Crystal & Symmetry & Case & Method & Remark & Result & measured \\
\hline
Au & Fm-3m & - & WC & - & density of states within about 0.2 eV of the Fermi energy 0.274 states/eV per atom; mean Fermi velocity ⟨v$_F$⟩ 13.87 10⁵ m/s & - \\
CaF2-type PtGa$_2$ & - & - & PBE & - & density of states within about 0.2 eV of the Fermi energy 0.428 states/eV per atom; mean Fermi velocity ⟨v$_F$⟩ 9.594 10⁵ m/s & - \\
ordered Ga$_{0.4}$Al$_{0.6}$ & C2/m & -2.4% (001) biaxial strain & PBE & - & density of states within about 0.2 eV of the Fermi energy 0.411 states/eV per atom; average in-plane stress (tensile positive) -1.912 GPa & - \\
L12 LaPd$_3$ & Pm$\bar{3}$m & -1.2% (001) biaxial strain & PBE & doubtful & density of states within about 0.2 eV of the Fermi energy 0.245 states/eV per atom & - \\
intermetallic Ni$_3$Al$_4$ (001) & C2/m & d$_{slab}$ = 4.6 Å & PBEsol & - & density of states within about 0.2 eV of the Fermi energy 0.650 states/eV per atom & - \\
PtRh & I41/amd & - & PBEsol & - & density of states within about 0.2 eV of the Fermi energy 1.675 states/eV per atom; mean Fermi velocity ⟨v$_F$⟩ 3.813 10⁵ m/s; direction-averaged ω$_p$ 8.064 eV; unscreened plasma energy in the basal plane 8.433 eV; free-carrier plasma energy in the c direction 7.272 eV; direction-averaged ρλ 3.838 10⁻¹⁶ Ω m² & - \\
intermetallic CuAl & Pm$\bar{3}$m & - & r2SCAN & - & density of states within about 0.2 eV of the Fermi energy 0.289 states/eV per atom; mean Fermi velocity ⟨v$_F$⟩ 9.040 10⁵ m/s & - \\
ordered Ca$_{0.75}$Sr$_{0.25}$ & Pm$\bar{3}$m & - & SCAN & doubtful & density of states within about 0.2 eV of the Fermi energy 1.273 states/eV per atom; mean Fermi velocity ⟨v$_F$⟩ 3.697 10⁵ m/s & - \\
B2 IrAl & - & - & PW91 & doubtful & density of states within about 0.2 eV of the Fermi energy 0.292 states/eV per atom & - \\
fcc Ni & - & - & PBEsol & - & density of states within about 0.2 eV of the Fermi energy 1.618 states/eV per atom; mean Fermi velocity ⟨v$_F$⟩ 2.940 10⁵ m/s; DOS spin polarization near E$_F$ -79.19 %; G$_{VRH}$ 110.5 GPa; polycrystalline Young's modulus (Hill) 285.7 GPa; elastic stiffness coefficient c$_{11}$ 322.4 GPa & shear modulus = 78 GPa (approximate), Young's modulus = 207 GPa (fcc, average), C11 = 250.8 GPa (10 MHz pulse-echo) \\
TiSeTe & - & ultrathin sheet, parallel bilayer, Se-on-Te stacking & PBE+D3(BJ) & - & density of states within about 0.2 eV of the Fermi energy 0.436 states/eV per atom; interlayer binding energy of the bilayer 0.357 J/m2 & - \\
rock-salt CdTe & - & -1.5% (001) biaxial strain & PBEsol & - & density of states within about 0.2 eV of the Fermi energy 0.420 states/eV per atom; mean Fermi velocity ⟨v$_F$⟩ 6.048 10⁵ m/s; total energy per atom referenced to zero strain 4.747 meV per atom; average in-plane stress (tensile positive) -1.851 GPa & - \\
sodium aluminum silicide (NaAlSi) & P4/nmm & +2% (001) biaxial strain & PBE & - & density of states within about 0.2 eV of the Fermi energy 0.139 states/eV per atom & - \\
ordered TaGe$_{0.5}$Si$_{1.5}$ & Amm2 & lattice fixed to that of W$_2$GeSi$_3$ & LDA (VWN) & - & density of states within about 0.2 eV of the Fermi energy 0.272 states/eV per atom & - \\
intermetallic TiRuAgGa & I$\bar{4}$m2 & lattice fixed to that of TiRuAgAl & PBE & - & density of states within about 0.2 eV of the Fermi energy 0.643 states/eV per atom; mean Fermi velocity ⟨v$_F$⟩ 3.575 10⁵ m/s & - \\
fcc Pt & - & - & PBEsol & - & density of states within about 0.2 eV of the Fermi energy 1.798 states/eV per atom; mean Fermi velocity ⟨v$_F$⟩ 4.332 10⁵ m/s; G$_{VRH}$ 65.64 GPa; polycrystalline Young's modulus (Hill) 183.1 GPa; elastic stiffness coefficient c$_{11}$ 357.6 GPa; elastic stiffness coefficient c$_{12}$ 256.6 GPa & shear modulus = 63.12 GPa (298 K, quasi-isotropic), Young's modulus = 165 GPa (298 K), C11 = 347 GPa (cubic, single crystal, 298 K), C12 = 251 GPa (fcc) \\
NbSSe & - & sheet, two layers, parallel, Se over S & r2SCAN & - & density of states within about 0.2 eV of the Fermi energy 0.879 states/eV per atom & - \\
strontium zinc antimonide (SrZn$_2$Sb$_2$) & P$\bar{3}$m1 & +4.5% biaxial strain in (0001), no Poisson relaxation & r2SCAN & doubtful & density of states within about 0.2 eV of the Fermi energy 0.045 states/eV per atom & - \\
intermetallic Ni$_3$Cu$_4$ & I4/mmm & - & LDA & - & density of states within about 0.2 eV of the Fermi energy 0.897 states/eV per atom; DOS spin polarization near E$_F$ -40.16 %; largest atomic spin magnetic moment 0.408 Bohr magnetons & - \\
intermetallic PtSn$_4$ & Ccce & uniaxially strained by -3% along [001] & PBEsol & - & density of states within about 0.2 eV of the Fermi energy 0.365 states/eV per atom & - \\
PtAl5 & P4/mmm & - & revTPSS & - & density of states within about 0.2 eV of the Fermi energy 0.388 states/eV per atom & - \\
Heusler ScCu$_2$In & - & - & PBEsol & - & density of states within about 0.2 eV of the Fermi energy 0.366 states/eV per atom; mean Fermi velocity ⟨v$_F$⟩ 5.971 10⁵ m/s; G$_{VRH}$ 52.31 GPa; polycrystalline Young's modulus (Hill) 136.2 GPa; elastic stiffness coefficient c$_{11}$ 150.6 GPa; elastic stiffness coefficient c$_{12}$ 96.46 GPa & - \\
AlB2-type YB2 & P6/mmm & +0.75% biaxial strain in the (10-10) plane & PBE & - & density of states within about 0.2 eV of the Fermi energy 0.325 states/eV per atom; mean Fermi velocity ⟨v$_F$⟩ 6.027 10⁵ m/s & - \\
Pb$_3$Si$_2$C (100) & I$\bar{4}$m2 & d$_{slab}$ = 6.2 Å & r2SCAN+rVV10 & - & density of states within about 0.2 eV of the Fermi energy 0.270 states/eV per atom & - \\
hexagonal VB$_2$ & - & - & PBE & - & density of states within about 0.2 eV of the Fermi energy 0.391 states/eV per atom; mean Fermi velocity ⟨v$_F$⟩ 5.061 10⁵ m/s & - \\
intermetallic AuIn$_2$ & Fm$\bar{3}$m & +2% (111) biaxial strain & RPBE & - & density of states within about 0.2 eV of the Fermi energy 0.377 states/eV per atom; mean Fermi velocity ⟨v$_F$⟩ 11.22 10⁵ m/s; average in-plane stress (tensile positive) 1.393 GPa & - \\
niobium molybdenum silicide (NbMoSi$_4$) & Cmmm & - & PBEsol & - & density of states within about 0.2 eV of the Fermi energy 0.289 states/eV per atom; G$_{VRH}$ 160.7 GPa; polycrystalline Young's modulus (Hill) 380.3 GPa; direction-averaged ω$_p$ 3.984 eV; direction-averaged ρλ 17.40 10⁻¹⁶ Ω m²; Hill-averaged Poisson ratio 0.183 & - \\
lanthanum boride (LaB$_6$) & Pm$\bar{3}$m & - & PBE & - & density of states within about 0.2 eV of the Fermi energy 0.134 states/eV per atom & - \\
L11 PtCu & R$\bar{3}$m & uniaxially strained by +1.5% along [0001] & PBEsol & doubtful & density of states within about 0.2 eV of the Fermi energy 0.416 states/eV per atom & - \\
fluorite-type NbH$_2$ & - & uniaxially strained by +2.4% along [001] & r2SCAN & - & density of states within about 0.2 eV of the Fermi energy 0.328 states/eV per atom; mean Fermi velocity ⟨v$_F$⟩ 5.516 10⁵ m/s; direction-averaged ω$_p$ 5.998 eV; unscreened plasma energy in the basal plane 5.862 eV; free-carrier plasma energy in the c direction 6.263 eV; direction-averaged ρλ 8.193 10⁻¹⁶ Ω m² & - \\
intermetallic Ti$_2$AgAl & I4/mmm & - & PBE & - & density of states within about 0.2 eV of the Fermi energy 1.028 states/eV per atom; mean Fermi velocity ⟨v$_F$⟩ 3.320 10⁵ m/s; DOS spin polarization near E$_F$ -9.13 %; largest atomic spin magnetic moment 0.363 Bohr magnetons & - \\
face-centered cubic Ti & - & pressure: 4 GPa & r2SCAN & - & density of states within about 0.2 eV of the Fermi energy 1.504 states/eV per atom; mean Fermi velocity ⟨v$_F$⟩ 3.670 10⁵ m/s; direction-averaged ω$_p$ 5.888 eV; direction-averaged ρλ 5.676 10⁻¹⁶ Ω m² & Ti (P63/mmc) at ambient pressure: plasma energy = 2.52 eV (Drude fit by eye to infrared optical constants) \\